Calculated properties

With r2SCAN, we obtain for tau-manganese aluminum (No. 123) a volume per atom of 13.9 Å³ per atom.
Calculations on a substitutional aluminum impurity at the magnesium site in magnesium tin oxide MgSn2O3 (No. 62) (at the defect's most favorable μ limit) with r2SCAN with HSE06 band edges (remark: further charges may be stable) yield a formation energy at the VBM for charge state +1 of 0.06 eV.
Calculations on a substitutional carbon impurity at the phosphorus site in Be2 Ge1 P4 Si1 (No. 82) (at the defect's most favorable μ limit) with r2SCAN with HSE06 band edges yield a formation energy at the VBM for charge state 0 of 2.59 eV and a formation energy at the VBM for charge state -1 of 2.65 eV.
With r2SCAN, we obtain for the Ba-Pd-Zn-Al compound BaPdZnAl (No. 160) a visible light transmission (VLT) through a 10 nm film of 51 %, a spectral width of the indefinite-permittivity range of 0.00 eV and an average interband ε₂ between 800 and 2500 nm of 22.
Calculations on Ge1 Si4 Sn1 (No. 119) with r2SCAN yield a lowest ω_opt(Γ) (< 0 if imaginary) of 82.22 cm⁻¹, a Tr(κ_L)/3 at 300 K of 42.23 W m-1 K-1, a phonon thermal conductivity κ_ph in the plane normal to c at 300 K of 48.97 W m-1 K-1 and an isotropic average of the lattice thermal conductivity tensor at 300 K in the absence of isotopic disorder of 48.46 W m-1 K-1.
With r2SCAN+U, we obtain for Mn6 O24 P7 (No. 11) a density of states at the Fermi energy of 0.16 per eV per atom.
Calculations on C28H20N2O4 (No. 15) with r2SCAN+D3(BJ) (remark: without LO-TO splitting) yield a highest Γ-point phonon frequency of 3265 cm⁻¹.
With r2SCAN+rVV10 and r2SCAN, we obtain for As1 F7 Pb1 (No. 2) a Fröhlich α (electrons) of 7.72, a hole Fröhlich coupling constant of 14.8 and an average longitudinal optical (LO) phonon energy of 30 meV.
Calculations on the calcium yttrium oxide CaY2O (No. 166) with r2SCAN yield a lowest antisite pair formation energy of 0.26 eV.
With r2SCAN+rVV10 shifted to the HSE06 gap, we obtain for thallium antimony ditelluride (No. 166) a long-wavelength limit of the optical refractive index n_∞ of 5.46, an electronic dielectric constant of 29.8, a real refractive index (589 nm) of 5.90, a birefringence Δn at long wavelengths of 0.096, a birefringence (λ = 589 nm) of 0.096 and a direct absorption edge (α = 1 μm⁻¹) of 0.78 eV.
Calculations on NaSbTe2 (R-3m) with MVS yield a calculated VBM–CBM gap of 1.52 eV. In experiments on NaSbTe2 (alloy, Fm-3m), the band gap is 0.47 eV.
Calculations on ZrTe(10-10) [P-6m2] on a Rh2S3(100) [Pbcn] substrate with r2SCAN+rVV10 yield a shortest film–substrate distance of 2.89 Å and an interfacial dipole energy of -0.56 eV.
Calculations on the Sc-Zn-In compound Sc2Zn16In (No. 160) with r2SCAN yield an interband part of Im ε(ω) at a photon energy of 3 eV of 25 and an interband part of Im ε(ω) at a photon energy of 5 eV of 4.5.
Calculations on Br1 O4 Yb3 (No. 63) with r2SCAN yield an electric field gradient V_zz at Br of -9.19 ×10²¹ V/m², a Br quadrupolar asymmetry parameter η_Q of 0.55, a magnitude of the Br quadrupole coupling constant of 68.6 MHz and a highest ν_NQR(Br) of 36.0 MHz.
Calculations on TaIrSi (Pnma) with r2SCAN with spin–orbit coupling (remark: The undoped crystal's own electrons and holes change the coefficient by 10 μV/K or more up to 10²¹ per cm³ at 300 K, up to 10²¹ at 600 K and up to 10²¹ at 900 K, and the second set's often at heavier doping and lower temperature too. Those values, of which some even have their sign reversed, hang on the overlap, and on giving electrons and holes the same relaxation time. HSE06 gives these bands no gap) yield a thermopower of the undoped material at 300 K assuming DOS-proportional scattering of -3 μV/K, a thermopower of the undoped material at 600 K assuming DOS-proportional scattering of -8 μV/K and a thermopower of the undoped material at 900 K assuming DOS-proportional scattering of -9 μV/K.
Calculations on the lutetium zinc hafnium fluoride LuZn3Hf3F21 (No. 15) with PBE0 yield a static relative permittivity of 6.3.